[DFT (PBE)] ZnK4AsP in No. 160: shear modulus (Hill average) = 8.07 GPa, Young's modulus (Hill average) = 20.78 GPa, highest zone-centre vibration of the computed cell = 379.3 cm⁻¹, energy of mixing from K4ZnP2 and K4ZnAs2 in the R-3m structure = 0.956 meV/atom, Poisson's ratio (Hill average) = 0.288, longitudinal speed of sound in a polycrystal = 3.538 km/s
[r2SCAN meta-GGA] In3Au5Cu2Pd2 in No. 123: density = 13.66 g/cm³, cohesive energy = 3.57 eV/atom, states at Fermi level = 0.33 per eV per atom
[r2SCAN+rVV10] Ca2AsCl in No. 166: volume = 26.1 Å³ per atom
[r2SCAN meta-GGA] ScMn2Ni3Sb3 in Imm2: theoretical band gap = 0.00 eV
[r2SCAN meta-GGA] Ba4KB3N6 in No. 166: density = 4.36 g/cm³, energy above competing phases = 8 meV/atom, cohesive energy = 5.14 eV/atom
[RPBE] sodium yttrium sulfide in No. 166, neutral sodium antisite on the yttrium site, supercell of 28 atoms (remark: doubtful: the moment doesn't fit the electron count, so bands are partly filled on this k-mesh): theoretical widest gap near the Fermi level = 2.588 eV, theoretical gap between filled and empty levels = 0.000 eV [observed: NaYS2 (R-3m): band gap = 4.01 eV (doped, band edge in photoluminescence excitation)]
[SevenNet-0 (machine-learned potential)] ZrHfCSi in No. 123: energy of formation = -0.33 eV per atom
[r2SCAN+rVV10] K2GeTeS2 in No. 12: density = 3.10 g/cm³, energy above competing phases = 14 meV/atom, cohesive energy = 3.41 eV/atom
[DFT-LDA] BAl2P2As in No. 119: hole mass (harmonic mean over directions) = 0.293 m_e, shear modulus (Hill average) = 56.24 GPa, Young's modulus (Hill average) = 142.3 GPa, elastic constant C11 = 184.6 GPa, elastic constant C12 = 36.55 GPa
[r2SCAN meta-GGA] GaNi6Ti in No. 123 (remark: the magnetic order is undecided): net moment = 0.07 μB per atom
[DFT (PBE)] Ga5Os3Lu4 in No. 38: density = 12.53 g/cm³, energy above competing phases = -8 meV/atom, cohesive energy = 5.08 eV/atom, states at Fermi level = 0.64 per eV per atom
[DFT (PBEsol)] Hf2CO in No. 166: bulk modulus = 225 GPa
[r2SCAN meta-GGA] Pd4CsP3 in No. 123: density = 6.60 g/cm³, cohesive energy = 3.88 eV/atom, states at Fermi level = 0.49 per eV per atom
[r2SCAN+rVV10] indium zinc sulfide in No. 156: density = 4.47 g/cm³, energy above competing phases = 75 meV/atom, cohesive energy = 3.52 eV/atom [observed: ZnIn2S4 ((III)a layered polytype, R3m): density = 4.38 g/cm³]
[DFT (PBEsol)] Al2RhTi in No. 123, in the TiAgAl2 lattice: density of states within about 0.2 eV of the Fermi level = 0.836 states/eV per atom, mean Fermi velocity = 3.278 10⁵ m/s, Drude plasma energy (mean over directions) = 4.268 eV, Drude plasma energy (in the basal plane) = 4.641 eV, Drude plasma energy (along c) = 3.399 eV, resistivity times mean free path, ρλ (mean over directions) = 11.35 10⁻¹⁶ Ω m²
[r2SCAN+rVV10] W2ScCsO8 in No. 164: net moment = 0.00 μB per atom